{"compound": "LaCu2ZnHg", "space_group": "F222", "method": "DFT (r2SCAN)", "mean atomic volume [Å3/atom]": 19.5}
{"compound": "ZnV₄(PO₄)₆", "space_group": "P1̄", "method": "r²SCAN+U", "principal EFG component Vzz at the Zn site [×10²¹ V/m²]": 11.2, "ηQ(Zn)": 0.20, "Zn quadrupolar coupling magnitude [MHz]": 33.0, "highest NQR transition frequency for Zn [MHz]": 9.84}
{"compound": "Co₂Al", "space_group": "P6₃/mmc", "method": "EAM (force field)", "remark": "without LO-TO splitting", "ω_max(Γ) [cm-1]": 345}
{"compound": "MnAlSn", "space_group": "I4mm", "method": "HISS", "effective mass of electrons [m₀]": 0.96}
{"compound": "RbCaSbS₄", "space_group": "P2₁/m", "method": "r²SCAN+rVV10", "closest Sb–S contact distance [Å]": 2.32, "closest Ca–S contact distance [Å]": 2.86, "closest Rb–S contact distance [Å]": 3.23}
{"compound": "Ba₃CeRe₂N₈", "space_group": "P3̄m1", "method": "hybrid DFT (HSE06)", "computed VBM–CBM gap [eV]": 2.33}
{"compound": "Si₅O(PO₄)₆ (silicon oxide phosphate)", "space_group": "R3̄", "system": "interstitial lithium, Δμ at the growth limit of lowest defect ΔHf", "method": "r²SCAN with HSE06 band edges", "remark": "further charges may be stable", "charge-state +1 formation energy (EF at the VB maximum) [eV]": -2.75}
{"compound": "BaMg₂Ge", "space_group": "P4/nmm", "method": "DFT (r2SCAN)", "real permittivity ε′ at 633 nm": 6.1, "ε″(633 nm)": 23}
{"compound": "YCrNi₆", "space_group": "P4/mmm", "method": "DFT (r2SCAN)", "mean atomic volume [Å3/atom]": 12.4}
{"compound": "HfNbMn4", "space_group": "P63mc", "method": "DFT (PBEsol)", "volumetric mass density [g/cm^3]": 10.36, "energy above the convex hull of competing phases [meV atom⁻¹]": 6, "total density of states (TDOS) at EF [per eV per atom]": 1.51}
{"compound": "KTl(SH)₂", "space_group": "I4/m", "method": "r²SCAN + SOC", "valence-band spin splitting [meV]": 0.00, "k-linear spin-splitting coefficient of the valence band [eV Å]": 0.00, "conduction band spin-splitting energy [meV]": 0.00, "SOC-induced spin-splitting parameter α (conduction band) [eV Å]": 0.00}
{"compound": "LaScO₃/LaIn₀.₅Lu₀.₅O₃ heterostructure, pseudomorphic on LaIn₀.₅Lu₀.₅O₃(001)", "method": "a dielectric-dependent hybrid + SOC", "remark": "this method failed a lab check: barrier for electrons", "conduction band offset of LaIn₀.₅Lu₀.₅O₃ with respect to LaScO₃ [eV]": 0.062}
{"compound": "orthorhombic copper germanate", "method": "DFT (r2SCAN)", "compression modulus [GPa]": 49, "experimental value": "bulk modulus 40 GPa (energy-dispersive synchrotron X-ray diffraction)"}
{"compound": "La₂Pd₆SnB", "space_group": "R3̄m", "method": "DFT (r2SCAN)", "interband part of Im ε(ω) at a photon energy of 0.5 eV": 55, "interband part of Im ε(ω) at a photon energy of 0.75 eV": 28, "interband part of Im ε(ω) at a photon energy of 1 eV": 30, "interband part of Im ε(ω) at a photon energy of 1.25 eV": 25, "interband part of Im ε(ω) at a photon energy of 1.5 eV": 17, "interband part of Im ε(ω) at a photon energy of 2 eV": 15}
{"compound": "YbMn₂Ge₂", "space_group": "I4/mmm", "method": "DFT (r2SCAN)", "free-carrier plasma energy without interband screening [eV]": 1.73, "energy of the lowest-lying plasmon [eV]": 15.75, "solar absorptance at zero transmittance [%]": 54, "visible light transmission (VLT) through a 10 nm film [%]": 20, "spectral extent of optical hyperbolicity [eV]": 0.00, "mean interband ε″ (800–2500 nm)": 17}
{"compound": "Ba2ScGaS5", "space_group": "Cmc21", "system": "at 600 K", "method": "r²SCAN+rVV10", "a-axis phonon thermal conductivity κph [W/(m K)]": 2.4, "lattice thermal conductivity κl in the b direction [W/(m K)]": 0.79, "κL,c [W/(m K)]": 1.1}